DFT results

GeBi$_2$Te$_4$, sheet, 180°-twisted bilayer with Te directly above non-interfacial Te; rev-vdW-DF2; interlayer binding energy E$_b$ of the two sheets 0.298 J/m2
SrB6 in Pm-3m; PBEsol; volume 10.4 Å³/atom
Mg6BiAs3 in Cm; PBEsol; electron band mass 0.06 m_e
Ti3Mo2As4 in Cm; r2SCAN; crystal density 6.58 g/cm³; energy relative to competing phases 41 meV per atom; E$_{coh}$ per atom 4.83 eV/atom; electronic DOS g(E$_F$) 0.25 per eV per atom
HfVS$_4$ in P2/m, no. 10, sheet, layer count 1; PBE+D3(BJ); electron work function 5.85 eV
L12 ScGa$_3$, -0.75% biaxial strain parallel to (111); PBEsol; N(E) within ~0.2 eV of E$_F$ 0.429 states/eV per atom; direction-averaged ω$_p$ 6.899 eV; intraband plasma energy for polarisation parallel to the basal plane 6.865 eV; Drude ħω_p (c-axis component) 6.966 eV; direction-averaged resistivity scaling figure of merit (ρ$_{0λ}$) 9.200 10⁻¹⁶ Ω m²; product of resistivity and electron mean free path in the ab plane 9.287 10⁻¹⁶ Ω m²
α-SnO in P4/nmm, no. 129, sheet, layer count 1; LDA; cleaving energy 0.57 J/m2
K$_2$MgCrF$_6$ in P4/mmm, no. 123; PBE+U; net magnetization 0.00 μ_B/atom
K3W5O15 in P4/mbm; r2SCAN; formation energy -2.37 eV/atom
Cs$_2$NiF$_4$ in P4/mmm, no. 123; r²SCAN+U; crystal density 5.17 g/cm³; energy relative to competing phases 32 meV per atom
ordered K$_2$Se$_{0.75}$S$_{0.25}$ in Pm$\bar{3}$m, no. 221; HSEsol (remark: doubtful: it includes the strain energy of another functional's geometry); ΔE$_{mix}$ vs. Fm$\bar{3}$m K$_2$S and Fm$\bar{3}$m K$_2$Se 2.257 meV per atom
RuIrAgTi in P3m1; r2SCAN; wavenumber of the lowest-lying optical phonon at the Brillouin zone centre (negative if imaginary) -83.12 1/cm
AcSbTe in I4/mmm; r²SCAN, for the best-conducting or the mean polarisation (remark: above a zero of ε1 at 2.11 eV that is too damped to count); lowest plasmon energy (best-conducting or mean polarization) 12.87 eV
TlPo$_2$ in I4/mmm, no. 139; r²SCAN+rVV10; width of the transparency window above the lowest plasmon 0.00 eV; width of the photon-energy interval showing hyperbolic behaviour 2.34 eV; C* 26; CIE 1976 lightness (L*) 85; a* -7; CIE b* 25
(Se3S3)(Cl2)3 in R3; r²SCAN+D4; formation energy -0.03 eV/atom
BaPdPb in P213; r²SCAN+rVV10; crystal density 7.94 g/cm³; energy relative to competing phases 55 meV per atom; E$_{coh}$ per atom 3.91 eV/atom; electronic DOS g(E$_F$) 0.23 per eV per atom
MgAu$_6$Sb in P4/mmm, no. 123; r2SCAN (remark: metallic, and in good metals electrons carry most of the heat); Debye average elastic wave velocity (v$_m$) 0.88 km s⁻¹; maximum sound velocity over all directions 3.26 km s⁻¹; lowest elastic wave velocity along any direction 0.44 km s⁻¹; longitudinal acoustic impedance of the polycrystalline aggregate 44.8 MRayl; Cahill's glass limit of the phonon thermal conductivity at 300 K 0.36 W m-1 K-1
hexagonal La2O3 in P-3m1, at 6 GPa; r2SCAN; volume 15.6 Å³/atom [expt.: La2O3 (Ia-3) at ambient pressure: volume = 18.62 Å³/atom (diffraction)]
Pd2AuSbSn in P3m1; BLYP; N(E) within ~0.2 eV of E$_F$ 0.451 states/eV per atom
Heusler MnCoGa$_2$; r2SCAN; largest atomic magnetic moment 3.54 μB; net magnetization 1.00 T; abs((N_↑ − N_↓)/(N_↑ + N_↓)) at E$_F$ 1 %; min(E$_{non}$-FM) − E$_{FM}$ 15 meV per magnetic atom [expt.: saturation moment per atom = 0.335 μB (5 K, magnetometry)]
RbIF$_2$ in C2/m, no. 12; LDA; net magnetization 0.00 μ_B/atom
AlPCl$_8$ in F$\bar{4}$3m, no. 216; r²SCAN+D4; formation energy -1.25 eV/atom
ErSc$_3$O$_6$ in I2$_1$2$_1$2$_1$, no. 24; r2SCAN; formation energy -3.88 eV/atom
Cs$_2$SnI$_4$Br$_2$ in I4/mmm, no. 139; HSE06; computed minimum direct band gap 0.99 eV [expt.: Cs2SnI4Br2 (alloy, Fm-3m): band gap = 1.4 eV (film, from diffuse reflectance spectra)]